First-principles data

Task: estimate the r2SCAN result for Zr₂Pd₃Cu₄ (#12).
Answer: volume 14.9 Å3/atom

Q: What does MACE-MPA-0 (machine-learned potential) give for ZrAgIn2 (P4/mmm)?
A: The lowest Γ-point phonon frequency excluding acoustic modes (imaginary reported as negative) is 73.34 cm⁻¹.

Task: estimate the r2SCAN result for Ga2Al4O9 (P-3c1).
Answer: Al–O nearest-neighbor distance 1.86 Å and Ga–O nearest-neighbor distance 1.92 Å

Task: estimate the r2SCAN+rVV10 result for the (110) surface of Ba2ZnSb2 (Ibam) (ending in Ba over Sb).
Answer: direction-averaged surface stress (tensile positive) 0.2 N/m

Q: What does r2SCAN give for calcite-type gallium borate?
A: The vibrational free energy at 50 K is 104 meV/atom, the vibrational free energy at 100 K is 104 meV/atom, the vibrational free energy at 200 K is 99 meV/atom, the vibrational free energy at 298 K is 89 meV/atom, the vibrational free energy at 600 K is 30 meV/atom and the vibrational free energy at 1000 K is -99 meV/atom.

Task: estimate the r2SCAN result for Co₂NiIn₂ (#160) (in the Co₂NiAl₂ lattice).
Answer: lowest Γ-point phonon frequency excluding acoustic modes (imaginary reported as negative) 191.5 cm⁻¹

Q: What does r2SCAN+rVV10 with HSE06 band edges give for I4/mcm RbN₃(001) on top of Fd-3m Ge(100)?
A: The valence-band edge of RbN₃ above that of Ge is -3.10 eV and the conduction-band edge of RbN₃ above that of Ge is 1.79 eV.

Q: What does r2SCAN give for Sc₅Al₂N₇ (#166) (remark: without LO-TO splitting)?
A: The ω_max(Γ) is 738 cm⁻¹.

Task: estimate the r2SCAN+rVV10 result for Ba₃Sb₂O (#55).
Answer: root-mean-square displacement of Ba along one axis at 0 K 0.041 Å, root-mean-square displacement of Sb along one axis at 0 K 0.043 Å and root-mean-square displacement of O along one axis at 0 K 0.068 Å

Task: estimate the r2SCAN result for CoAuNi (#107).
Answer: lowest Γ-point phonon frequency excluding acoustic modes (imaginary reported as negative) 106.1 cm⁻¹

Q: What does r2SCAN with spin–orbit coupling give for KLiCdO₂ (#12)?
A: The valence-band spin-splitting energy is 0.00 meV, the linear-in-k valence-band spin-splitting parameter is 0.00 eV Å, the spin splitting of the conduction band is 0.00 meV and the CB spin-splitting coefficient α is 0.00 eV Å.

Q: What does r2SCAN give for Ba₆O₃NF₂ (#12)?
A: The lightness (L*) is 34, the a* coordinate in CIELAB color space is -1, the CIELAB b* (+ yellow, − blue) is -5 and the colour coordinate C* (CIELAB) is 5.

Task: estimate the r2SCAN+U result for TlBa₂CuHgO₅ (#107).
Answer: Cu–O nearest-neighbor distance 1.94 Å, Hg–O nearest-neighbor distance 1.97 Å, Tl–O nearest-neighbor distance 2.16 Å and Ba–O nearest-neighbor distance 2.70 Å

Task: estimate the r2SCAN result for Sc2ZrSi2 (P4/mbm).
Answer: mean Sc Bader volume 11.8 Å^3, mean Zr Bader volume 21.1 Å^3 and mean Si Bader volume 25.5 Å^3

Task: estimate the PET-OMat-S (machine-learned potential) result for beta-WB (Cmcm) (-1.6% uniaxial strain along [010]).
Answer: volume 10.4 Å3/atom
When unstrained WB (I41/amd) is measured, the volume is 10.27 Å³/atom (diffraction).

Q: What does r2SCAN give for TiFeIrGa (F-43m) (at 300 K)?
A: The median mean free path of heat carriers is 59 nm, the median speed of heat-carrying phonons is 2.7 km/s and the median relaxation time τ of the heat carriers is 18 ps.

Task: estimate the r2SCAN result for GdFeO3-type SRO.
Answer: shear modulus μ 78 GPa and tensile modulus 205 GPa
Measurements on SrRuO3 (Pnma) find a shear modulus of 60.1 GPa (sound velocities) and a Young's modulus of 161 GPa (sound velocities).

Q: What does r2SCAN with HSE06 band edges give for a vacant iron site (Va_Fe) in FeSi₄As₄ (#1) (at the allowed chemical potentials that minimize its formation energy)?
A: The energy of formation for net charge +2 with the electron chemical potential at the VBM is 2.41 eV, the energy of formation for net charge +1 with the electron chemical potential at the VBM is 2.25 eV, the energy of formation for net charge 0 with the electron chemical potential at the VBM is 2.24 eV, the energy of formation for net charge -1 with the electron chemical potential at the VBM is 3.54 eV and the energy of formation for net charge -2 with the electron chemical potential at the VBM is 5.10 eV.

Task: estimate the r2SCAN result for chlorine in an interstitial position (Clᵢ) in Gd₃Ga₅O₁₂ garnet (remark: with one O atom pushed out of its site, with the framework broken).
Answer: binding energy (BE) of one additional Cl atom -4.21 eV

Task: estimate the HSE06 result for Zr₃C₂ (#164).
Answer: calculated band-gap energy 0.00 eV

Q: What does HSE06 give for Na₂SrMnBr₈ (#10)?
A: The calculated band-gap energy is 0.62 eV.

Task: estimate the r2SCAN result for CaAg₂ (#74).
Answer: imaginary dielectric function ε_2 (interband only) at 0.5 eV 65, imaginary dielectric function ε_2 (interband only) at 0.75 eV 27, imaginary dielectric function ε_2 (interband only) at 1 eV 16, imaginary dielectric function ε_2 (interband only) at 1.25 eV 18, imaginary dielectric function ε_2 (interband only) at 1.5 eV 21 and imaginary dielectric function ε_2 (interband only) at 2 eV 13

Q: What does r2SCAN shifted to the HSE06 gap give for Na2CuMgF6 (P21/c)?
A: The zero-frequency electronic refractive index is 1.39, the high-frequency dielectric constant is 1.93, the refractive index at a wavelength of 589 nm is 1.40, the double refraction at long wavelengths is 0.022, the birefringence at a wavelength of 589 nm is 0.023 and the Abbe number V_d is 97.

Q: What does r2SCAN give for Hf(AsO4)F (C2/m)?
A: The largest phonon frequency in the Brillouin zone is 1056 cm⁻¹, the zone-center wavenumber ν_LO of the highest longitudinal mode is 1056 cm⁻¹, the DOS-weighted average phonon frequency ω_av is 393 cm⁻¹, the Debye temperature θ_D from the average phonon frequency is 753 K, the widest gap in the phonon density of states is 164 cm⁻¹ and the vibrational energy at 0 K is 73.0 meV/atom.